First-principles data

Calculations on Sn-119 Mossbauer data on LaMgCuSn$_{2}$ (I-4m2) with DFT (r2SCAN) yield an isomer shift (IS) at the Sn site relative to CaSnO$_{3}$ or SnO$_{2}$ of 1.82 mm/s, a tin quadrupole splitting Δ of -1.32 mm/s, an electric field gradient V$_{zz}$ at Sn of 15.1 ×10²¹ V/m² and a quadrupole asymmetry parameter for tin of 0.59.
Calculations on RbLiZnSe$_{2}$ (I-4m2) with PET-OMAD-S+D3(BJ) (machine-learned potential) yield a bulk modulus of 34 GPa.
With r2SCAN+rVV10, we obtain for Cs$_{2}$Rh$_{2}$NpS$_{6}$ (C2/m) a calculated min. direct gap of 1.18 eV and a calculated E$_{gap}$ with SO coupling of 1.00 eV.
With r2SCAN+rVV10, we obtain for Pnna BiTaO$_{4}$ (010) on top of Pmc2$_{1}$ InGaN$_{2}$ (010) [wurtzite (10-10)] a work per unit area to separate the interface into two free surfaces of 1.21 J/m^2, a shortest nearest-neighbour distance across the interface of 2.21 Å and an interface dipole potential of -1.52 eV.
Calculations on ScNi$_{5}$B$_{2}$ (Immm) with DFT (r2SCAN) yield a real part of the dielectric constant at a wavelength of 633 nm of -9.5 and an optical dielectric constant (imaginary part, 633 nm) of 23.
Calculations on Ta$_{2}$O$_{5}$ (C2/m) with r2SCAN+rVV10 yield an enthalpy of formation of -3.02 eV per atom. Experimentally, Ta2O5 (phase not stated) has a formation enthalpy of -2062 kJ/mol, or -3.0528 eV/atom.
With DFT (r2SCAN), we obtain for MoCl3 (Pm-3m) a density of states within about 0.2 eV of the Fermi energy of 1.187 states/eV per atom and a Fermi velocity averaged over the Fermi surface of 3.562 10⁵ m/s.
With hybrid DFT (HSE06), we obtain for Rb$_{2}$KCeCl$_{6}$ (P2$_{1}$/c) a highest Ce on-site moment magnitude within atom-centered spheres of 0.98 μ_B.
Calculations on Ba$_{2}$ScMg$_{2}$Bi$_{4}$ (C2/m) with r2SCAN+rVV10 yield a Mg–Bi nearest-neighbor distance of 2.85 Å, a Sc–Bi nearest-neighbor distance of 3.10 Å and a Ba–Bi nearest-neighbor distance of 3.48 Å.
Calculations on BaLa2Te4 (Pnma) with r2SCAN+rVV10 yield a conduction-band effective mass of 0.57 m_e.
With PBEsol+DMFT, we obtain for MgScRhPt (F-43m) a highest long-lived on-site d-electron moment in the paramagnetic (PM) phase of 0.053 μ_B, a highest instantaneous on-site magnetic moment of the d electrons of 1.094 μ_B and a mass enhancement m*/m of 1.057.
With DFT (r2SCAN), we obtain for Fe$_{5}$Co$_{2}$ (R-3m) a Fe–Co nearest-neighbor distance of 2.44 Å and a Fe–Fe nearest-neighbor distance of 2.44 Å.
Calculations on NiPd$_{8}$Cu$_{2}$ (C2/m) with r2SCAN + SOC yield a μ$_{orb}$ of Cu (spins ∥ b) of 0.002 μ_B.
With hybrid DFT (HSE06), we obtain for F on S's site in Be2SeS (I-42d) a (+/0) level relative to the valence band maximum of 3.07 eV, a donor ionization energy (+/0) of 0.62 eV, an acceptor ionization energy (0/−) of 3.20 eV and a (0/−) level's depth below the conduction band minimum of 0.49 eV.
With DFT (PBEsol), we obtain for PbCd$_{3}$S$_{4}$ (Cm) a wavenumber of the lowest-lying optical phonon at the Brillouin zone centre (negative if imaginary) of 32.79 cm⁻¹.
With r2SCANh, we obtain for Al$_{2}$BP$_{3}$O$_{12}$ (P6$_{3}$/m) a high-frequency relative permittivity of 2.54, a min. optical phonon freq. (Γ point) of 107 cm⁻¹ and a highest Γ-point phonon frequency including LO–TO splitting of 1513 cm⁻¹.
Calculations on the (010) β-Y$_{2}$Si$_{2}$O$_{7}$ surface (terminated by Y over 2 O, from the bulk band edges) with DFT (r2SCAN) yield a valence band maximum below the vacuum level of 5.52 eV.
Calculations on FeVO$_{4}$-IV with hybrid DFT (HSE06) yield a highest Fe on-site moment magnitude within atom-centered spheres of 3.96 μ_B. In the lab, FeVO4 (P-1) shows an ordered moment of 4.51 μB (for Fe, the largest of three sites, along the ellipse's major axis, at 2 K, by neutron diffraction).
Calculations on MgPd$_{5}$Au$_{6}$ (Immm) with DFT (r2SCAN) yield an electric field gradient V$_{zz}$ at Mg of 0.44 ×10²¹ V/m², a quadrupole asymmetry parameter for magnesium of 0.41, an unsigned quadrupole coupling constant (QCC) of Mg of 2.10 MHz and a highest ν$_{NQR}$(Mg) of 0.612 MHz.
Calculations on β-Zn2V2O7 (C2/m) with hybrid DFT (HSE06) yield a calculated bandgap energy of 3.91 eV.
Calculations on TaNiAl (P-6m2) (keeping the TaNiGa lattice) with OFR2 yield a density of states within about 0.2 eV of the Fermi energy of 0.786 states/eV per atom, a Fermi velocity averaged over the Fermi surface of 2.363 10⁵ m/s, a spin polarization near the Fermi level of -10.34 % and a highest spin magnetic moment among all atomic sites of 0.087 μ_B.
With DFT (r2SCAN), we obtain for Tl$_{2}$SrO$_{4}$ (Pnma) (at a temperature of 300 K) a phonon thermal conductivity along the a axis of 1.9 W m-1 K-1, a κ$_{L}$ along b of 3.7 W m-1 K-1 and a lattice thermal conductivity along [001] of 1.9 W m-1 K-1.
Calculations on C$_{14}$H$_{24}$N$_{2}$NiO$_{15}$P$_{4}$ (C2/c) (2 GPa) with hybrid DFT (HSE06) yield a magnetization M of 0.03 μ_B/atom.
With DFT (r2SCAN), we obtain for Na$_{2}$ZnPtO$_{4}$ (P2/m) a convex hull distance ΔE$_{hull}$ of 19 meV per atom, a cohesive energy of the solid of 3.98 eV per atom, a theoretical density of 7.03 g/cc and a ΔE$_{f}$ with SOC of -1.403 eV per atom.
Calculations on W2VC2Si (Cm) with DFT (PBEsol) yield a mean distance between the vanadium site and the 6 closest atoms of 2.311 Å.
With DFT (r2SCAN), we obtain for CaGaF5 (C2/c) a K/G of 2.34, a longitudinal sound velocity of 6.11 km/s, a transverse speed of sound of 3.19 km/s, an average sound velocity of 3.57 km/s, a θ$_{D}$ of 441 K and a minimum lattice thermal conductivity of 1.2 W m-1 K-1.
Calculations on B2 CsCl with PET-OMAD, Reuss's bound at 300 K, on a structure that the potential relaxed and DFT didn't yield a bulk modulus of 14 GPa. In experiments on it, the bulk modulus is 18 GPa (cubic, polycrystal, 293 K).
With r2SCAN+rVV10, we obtain for C$_{11}$H$_{16}$O$_{5}$ (P-1) a hole effective mass m$_{h}$* at 22° to the [110] axis of 7.6 m_e and a hole mass 5° off the c-axis of 29 m_e.
Calculations on Sc$_{12}$Cu$_{6}$In (Im-3) with DFT (r2SCAN) (remark: metallic, and in good metals electrons carry most of the heat) yield a K/G of 2.06, a longitudinal sound velocity of 5.30 km/s, a transverse speed of sound of 2.88 km/s, an average sound velocity of 3.21 km/s, a θ$_{D}$ of 351 K and a minimum lattice thermal conductivity of 0.83 W m-1 K-1.
With r2SCAN+U, we obtain for Pu$_{2}$I$_{5}$ (C2/c) an average Pu Bader charge of 1.67 e and an average I Bader charge of -0.67 e.
With DFT (r2SCAN), we obtain for Ti$_{2}$CuSn (P4/mmm) a size of the spin moment per titanium atom with spin-orbit interaction included of 0.96 μ_B.
Calculations on wurtzite ZnO (+4.5% shear, axes [1-100] and [11-20]) with BLYP yield a wavenumber of the lowest-lying optical phonon at the Brillouin zone centre (negative if imaginary) of 79.00 cm⁻¹.